CeHf7O16 [P1], valence-band holes by r2SCAN + spin-orbit coupling -> Seebeck coefficient S at T = 900 K and doping concentration 1e+18 cm⁻³ 794 μV K⁻¹, Seebeck coefficient S at T = 900 K and doping concentration 1e+19 cm⁻³ 595 μV K⁻¹, Seebeck coefficient S at T = 900 K and doping concentration 1e+20 cm⁻³ 398 μV K⁻¹, Seebeck coefficient S at T = 900 K and doping concentration 1e+21 cm⁻³ 205 μV K⁻¹
RbNaHg4 [P6/mmm] by DFT-r2SCAN -> bare intraband plasma frequency ħω_p 4.42 eV, minimum Drude plasma frequency over polarization directions 3.81 eV, first (lowest) plasmon energy 1.16 eV, width Δ(ħω) of the transparency band above the plasmon 0.09 eV, opaque-surface solar absorptance α_sol 49 %, VLT (10 nm film) 39 %
Ba2Ni2Sn2N [C2/m] by DFT-r2SCAN -> real part of the relative permittivity at 633 nm 1.2, imaginary part of the dielectric constant at a wavelength of 633 nm 9.4
TaRu [Pmmn], lattice parameters set to MoRu values by vdW-DF2 -> density of electronic states g(E) within roughly 0.2 eV on either side of the Fermi level 1.156 states/eV per atom, mean Fermi speed 3.900 10⁵ m/s
Cs2SnI5Br [I4mm] by r2SCAN+rVV10 -> in-plane (ab) hole effective mass 0.70 m0, c-axis hole mass mh,c 17 m0
YNi2B2C [I4/mmm] by vdW-DF-cx -> bulk modulus B 196 GPa [observed: bulk modulus 201.6 GPa (single crystal, 77 K, from ultrasonic single-crystal elastic constants)]
Ca4Au2AsP [P2/m] by DFT-PBEsol -> ΔEf -0.86 eV per atom
Ni (111)/Ta2O5 (111) (B-type pentoxide type) by r2SCAN+rVV10 -> separation between the metal and substrate slabs 1.60 Å
C22H36MnN6O12 [P-1] by r2SCAN+rVV10 -> stiffness coefficient c45 -0.4 GPa, stiffness coefficient c46 2.4 GPa, stiffness coefficient c56 0.0 GPa
Ba3Al2PuO8 [P-3m1] by r2SCAN+U -> plutonium site moment 3.55 Bohr magnetons
Ca2(Cl2)(SO4)2 [C2/m] by DFT-r2SCAN -> modulus of the sulfur nuclear quadrupole coupling e²Qq/h 2.14 MHz, highest pure quadrupole resonance frequency of sulfur 1.23 MHz, EFG tensor eigenvalue Vzz for Cl 56.6 ×10²¹ V/m², η of the EFG at Cl 0.02, modulus of the chlorine nuclear quadrupole coupling e²Qq/h 112 MHz, highest pure quadrupole resonance frequency of chlorine 55.9 MHz
fcc Cu (100) on skutterudite CoSb3 (110) by r2SCAN+rVV10 -> closest atomic contact across the interface 2.32 Å
Fe3Ni4Al [I4/mmm] by r2SCAN+DMFT at 600 K with a fixed double counting, paramagnetic -> DMFT bandgap Eg in the PM phase 0.0 eV, instantaneous local moment (DFT+DMFT) 2.574 Bohr magnetons, long-time μ_loc (DMFT) 2.21 Bohr magnetons
Sr4SbBr5 [C2/m] by EV93 -> electron effective mass m* 0.50 m0
Zr4PS5 [C2/m] by DFT-r2SCAN -> unscreened plasma frequency 3.20 eV, r.m.s. Fermi speed 4.56 ×10⁵ m/s, product of resistivity and mean free path 23.9 ×10⁻¹⁶ Ω m², minimum plasma energy ħω_p 1.85 eV, largest principal value of ωp 3.82 eV, product of resistivity and electron mean free path along the most favourable axis 14.8 ×10⁻¹⁶ Ω m²
Cd4ScAlO7 [P6_3/mmc], lattice parameters set to Zn4ScAlO7 values by DFT-r2SCAN -> avg. NN distance rNN 1.932 Å, average nearest-neighbor distance at the 4-coordinate Cd site 2.020 Å